Calculated properties

## Rh4H3 [Pm-3m]
r2SCAN+rVV10 results
magnetization M: 0.47 μB per atom

## Pb2SBr2 [R-3m]
r2SCAN+rVV10 results
magnetization M: 0.00 μB per atom

## CrMnFe4As2 [Amm2]
r2SCAN results
magnetization M: 0.00 μB per atom

## ferrous chloride [C2/m]
r2SCAN+U+rVV10 results
magnetization M: 0.00 μB per atom
experimental value: FeCl2 (R-3m): saturation moment per atom 1.467 μB (single crystal, in a saturating field, 4.2 K, saturation magnetisation above the metamagnetic transition)

## LiNi4O5 [I4/m]
r2SCAN results
magnetization M: 0.00 μB per atom

## lutetium oxysulfate [C2/c]
PBE results
magnetization M: 0.00 μB per atom

## Mn5Co8Ge3 [Cmmm]
r2SCAN results
magnetization M: 1.44 μB per atom

## BaAu4Cd2 [Pnnm]
r2SCAN results
magnetization M: 0.00 μB per atom